At the r²SCAN level, Y2Mo3O12 (space group P-421m) shows a refractive index for light polarized perpendicular to the c axis of 1.780 and a refractive index n_c (E ∥ c) of 1.827. As measured, Y2Mo3O12 (P-421m) has a refractive index of 2.013 (tetragonal, at 667 nm, along c) and a refractive index of 2.031 (tetragonal, at 570 nm, along c).
According to r²SCAN, Ru5CuGa6 (space group Immm) has a real part ε_1 of the complex permittivity for 633 nm light of 2.2 and an ε″(633 nm) of 18.
At the r²SCAN level, monoclinic In₂Sn₃S₇ (space group No. 11) shows an elastic modulus c44 of 25.5 GPa, an elastic modulus c55 of 24.5 GPa, an elastic modulus c66 of 18.8 GPa, an elastic modulus c15 of 2.0 GPa, an elastic modulus c25 of -1.6 GPa and an elastic modulus c35 of -3.1 GPa.
At the r2SCAN+rVV10 level, Sn3O4 (space group P21/c) shows a phonon free energy F_ph(50 K) of 59 meV/atom, a phonon free energy F_ph(100 K) of 56 meV/atom, a phonon free energy F_ph(200 K) of 44 meV/atom, a phonon free energy F_ph(298 K) of 24 meV/atom, a phonon free energy F_ph(600 K) of -76 meV/atom and a phonon free energy F_ph(1000 K) of -264 meV/atom.
At the r2SCAN+rVV10 level, tetragonal HgCdSe₂ (space group No. 115) shows a V/N of 28.7 Å³ per atom.
At the r²SCAN level, tetragonal HfRuGa₅ (space group No. 123) shows a Hf 5d contribution to N(E_F) in states per eV per Hf atom of 0.49, a Ru 4d contribution to N(E_F) in states per eV per Ru atom of 0.64, a Ga 4s contribution to N(E_F) in states per eV per Ga atom of 0.044 and a Ga 4p contribution to N(E_F) in states per eV per Ga atom of 0.21.
At the r2SCAN+rVV10 level, ZnWO4 (space group C2/c) (at 300 K) shows a κ_L of 6.0 W/m·K, an isotopically pure lattice thermal conductivity of 6.0 W/m·K, a lattice thermal conductivity κ_L for 100 nm grains of 4.2 W/m·K, a phonon thermal diffusivity of 2.3 mm²/s, a constant-volume heat capacity of 2.60 MJ/(m³ K) and a mode-heat-capacity-weighted average anharmonic linewidth as a percentage of frequency of 2.5. Measurements on ZnWO4 (P2/c) find a thermal conductivity of 4.76 W/(m K) (along a, 300 K, steady-state longitudinal heat flow).
According to r²SCAN, orthorhombic Ca₂MgIr₂ (space group No. 71) has a Ca 3d contribution to N(E_F) in states per eV per Ca atom of 0.18 and an Ir 5d contribution to N(E_F) in states per eV per Ir atom of 0.70.